Calculated properties

We ran MACE-MPA-0 (machine-learned potential) on a neutral As vacancy (site 1 of 3) in In6PAs5 (space group R3) (24-atom cell, from the pure elements) and found that its ΔEf is 2.12 eV.

We ran r2SCAN+U+rVV10 shifted to the HSE06 gap on the silver vanadium bromide AgVBr4 (space group C2/c, no. 15) and found that its calculated blueshift of the absorption onset from the bandgap is 0.15 eV, its photon energy hν at the 10 per micron onset of direct absorption is 2.14 eV and its η_max of an ideal 0.5 μm thick solar cell (direct transitions only) is 20.6 %.

We ran DFT (r2SCAN) on the Fe-Ni-Ir compound Fe14NiIr (space group Cmmm, no. 65) and found that its Fermi-level DOS projected onto Fe 3d orbitals (per eV per Fe atom) is 0.43, its Fermi-level DOS projected onto Ni 3d orbitals (per eV per Ni atom) is 0.19 and its Fermi-level DOS projected onto Ir 5d orbitals (per eV per Ir atom) is 0.26.

We ran r2SCAN+rVV10 shifted to the HSE06 gap on the barium silver antimonide BaAgSb (space group P-6m2, no. 187) and found that its static refractive index n(0) is 3.41, its clamped-ion dielectric permittivity ε(∞) is 11.6, its index of refraction at 589 nm is 5.15, its static electronic birefringence is 0.624, its optical anisotropy Δn (589 nm) is 1.382 and its photon energy hν at the 1 per micron onset of direct absorption is 1.25 eV.

When Al3GaSe8 (space group P1) is calculated with r2SCAN+D4 (remark: doubtful: it includes the strain energy of another functional's geometry), the formation energy is -0.68 eV atom⁻¹.

When C12H24CoN18O10 (space group P-1) is calculated with hybrid DFT (HSE06), the calculated band gap Eg is 3.67 eV.

We ran DFT (r2SCAN) on the La-Au-Sn compound LaAu2Sn (space group Fm-3m, no. 225) and found that its atomic volume is 23.6 Å3/atom.

When Hf2Ta3NbW2Si4 (space group Pm, no. 6) is calculated with DFT-PBEsol, the formation energy is -0.54 eV atom⁻¹.

When MgS(100)/MgSc2S4(110) is calculated with r2SCAN+rVV10, the W_sep is 0.468 J/m^2, the smallest cross-interface atomic separation is 2.55 angstrom and the interface dipole Δ is -0.313 eV.

We ran r2SCAN+rVV10 on Cs2SiTeSe2 (space group C2/m) and found that its EFG tensor eigenvalue Vzz for Si is -3.11 ×10²¹ V/m², its asymmetry parameter of the electric field gradient at Si is 0.72, its EFG tensor eigenvalue Vzz for Te is 54.3 ×10²¹ V/m² and its asymmetry parameter of the electric field gradient at Te is 0.08.

When the (001) surface of Ni3Pt4Sn (space group I4/mmm) (ending in half a plane of NiSn over 2 Pt) is calculated with DFT (r2SCAN), the Δz of surface Sn (positive away from the slab center) is -0.07 angstrom and the Δz of surface Ni (positive away from the slab center) is -0.40 angstrom.

We ran r2SCAN+rVV10 on the cesium strontium calcium bromide Cs4SrCa3Br12 (space group Im-3m, no. 229) and found that its EFG tensor eigenvalue Vzz for Cs is 0.74 ×10²¹ V/m², its asymmetry parameter of the electric field gradient at Cs is 0.00, its abs(CQ) for Cs is 0.061 MHz, its highest nuclear quadrupole resonance frequency of cesium is 0.013 MHz, its EFG tensor eigenvalue Vzz for Sr is 0.00 ×10²¹ V/m² and its EFG tensor eigenvalue Vzz for Ca is -0.85 ×10²¹ V/m².

We ran DFT (r2SCAN) on RbSc(CO3)2 (space group C2/c, no. 15) and found that its splitting of the top two valence bands is 0.00 eV.

We ran DFT (r2SCAN) on CuMnInSe3 (space group Cm) and found that its Néel point is 33 K, its MFA critical temperature Tc is 142 K, its ΘCW is -162 K, its width of the magnon spectrum is 16 meV and its speed of the fastest magnons is 9.6 km/s.

We ran r2SCAN+rVV10 on La2AsS (space group R-3m, no. 166) and found that its ħω_p is 4.16 eV, its vF,rms is 7.12 ×10⁵ m/s, its λ × ρ0 is 20.8 ×10⁻¹⁶ Ω m², its minimum plasma frequency is 3.95 eV, its Drude plasma energy (maximum over directions) is 4.56 eV and its figure of merit ρλ along the optimal transport axis is 17.6 ×10⁻¹⁶ Ω m².

When the Mg-Ag-Au compound Mg3Ag2Au (space group P4/mmm, no. 123) is calculated with DFT (r2SCAN), the Fermi-level DOS including spin-orbit effects is 0.27 per eV per atom.

When the lanthanum hafnium oxide La2HfO5 (space group C2/c, no. 15) is calculated with DFT (r2SCAN), the conduction-band Fröhlich electron–phonon coupling constant is 2.61, the polaron binding energy E_pol (electron) is 179 meV, the electron effective mass including polaronic renormalisation is 1.5 m0 and the average LO phonon energy is 66 meV.

We ran HSE06+D3 on Bi3SbSeTe5 (space group R3m, no. 160) and found that its calculated band gap Eg is 0.77 eV.

We ran r2SCAN+rVV10 on Te (space group R-3) and found that its K/G is 1.45, its longitudinal acoustic velocity is 2.57 km/s, its vt is 1.54 km/s, its average speed of sound is 1.71 km/s, its θD is 156 K and its minimum lattice thermal conductivity κ_min is 0.30 W/mK. Measurements on Te (P3121) find a Debye temperature of 152 K (calorimetric, low-temperature limit). Measurements on Te (P3221) find a transverse speed of sound of 1.41 km/s (polycrystal, 98% dense, ultrasonic pulse-echo). Measurements on Te (hexagonal, P3121) find a longitudinal speed of sound of 2610 m/s (293 K).

We ran DFT (r2SCAN) on ZrMoGa (space group Imma) and found that its L* is 80, its CIELAB a* (+ red, − green) is 2, its b* (CIELAB color) is 1 and its C* (CIELAB color) is 2.

When Cs3H2F (space group Immm, no. 71) (1.5 GPa) is calculated with DFT-PBEsol, the atomic volume is 26.4 Å3/atom.

We ran r2SCAN+rVV10 on C10H17Cl3CuN4O (space group P-1, no. 2) and found that its E_above_hull is 202 meV atom⁻¹, its atomisation energy per atom is 4.36 eV atom⁻¹ and its mass density is 1.65 g/cm3.

When the lanthanum nickel gallium sulfide La3NiGaS7 (space group P6_3, no. 173) (temp. 300 K) is calculated with DFT (r2SCAN), the a-axis lattice thermal conductivity of a single 100 nm grain is 1.0 W/mK, the intragranular κ_lat along the b axis (grain size 100 nm) is 1.0 W/mK and the intragranular κ_lat along the c axis (grain size 100 nm) is 1.7 W/mK.

When Ir_Rh in W-Rh compound WRh3 (space group P6_3/mmc, no. 194) (1 out of 18) is calculated with DFT (LDA) (remark: doubtful: it includes the strain energy of another functional's geometry), the ΔE_sub is -0.13 eV.

When the Ni-Zn-Al compound NiZn2Al (space group Cmcm, no. 63) is calculated with DFT (r2SCAN), the mass density is 6.86 g/cm3, the ΔE vs. competing phases is 52 meV atom⁻¹, the atomisation energy per atom is 3.10 eV atom⁻¹ and the total density of states (TDOS) at EF is 0.30 per eV per atom.

We ran DFT-PBEsol on the Co-Ni-Cu compound Co2NiCu (space group R3m, no. 160) and found that its single-crystal elastic constant C12 is 148.3 GPa, its single-crystal elastic constant C13 is 116.2 GPa, its single-crystal elastic constant C33 is 403.8 GPa, its single-crystal elastic constant C44 is 80.26 GPa, its largest atomic spin magnetic moment is 1.660 μB and its Hill-averaged Poisson ratio is 0.300.

When the cesium chromium chloride CsCr2Cl6 (space group P-31m, no. 162) is calculated with r2SCAN+U+rVV10 shifted to the HSE06 gap, the calculated blueshift of the absorption onset from the bandgap is 0.01 eV, the photon energy hν at the 10 per micron onset of direct absorption is 0.60 eV, the absorption coefficient at 589 nm from direct transitions is 0.00 per μm and the η_max of an ideal 0.5 μm thick solar cell (direct transitions only) is 5.2 %.

When the lithium americium arsenide Li4AmAs2 (space group R-3m, no. 166) is calculated with DFT (r2SCAN), the unscreened Drude plasma frequency ħω_p is 1.51 eV, the lowest of the three principal unscreened plasma energies is 1.30 eV, the lowest plasmon energy is 13.57 eV, the solar absorptance at zero transmittance is 73 %, the visible light transmittance of a 10 nm film is 64 % and the spectral width of the hyperbolic regime is 0.00 eV.

When Ca2AgIn (space group Fm-3m) is calculated with DFT (r2SCAN), the real part of the dielectric function at 633 nm is -1.9 and the optical dielectric constant (imaginary part, 633 nm) is 4.5.

When Sr3Sb2O4Te2 (space group R-3m) is calculated with HSE06+D3(BJ), the CBM effective mass is 0.45 m0.

We ran DFT (r2SCAN) on the titanium silicide Ti3Si2 (space group P4/mbm, no. 127) and found that its compression modulus is 153 GPa.

We ran GFN1-xTB (tight binding) on B7N3P3As (space group Imm2, no. 44) (+0.8% [001] uniaxial strain) and found that its calculated band gap Eg is 1.82 eV.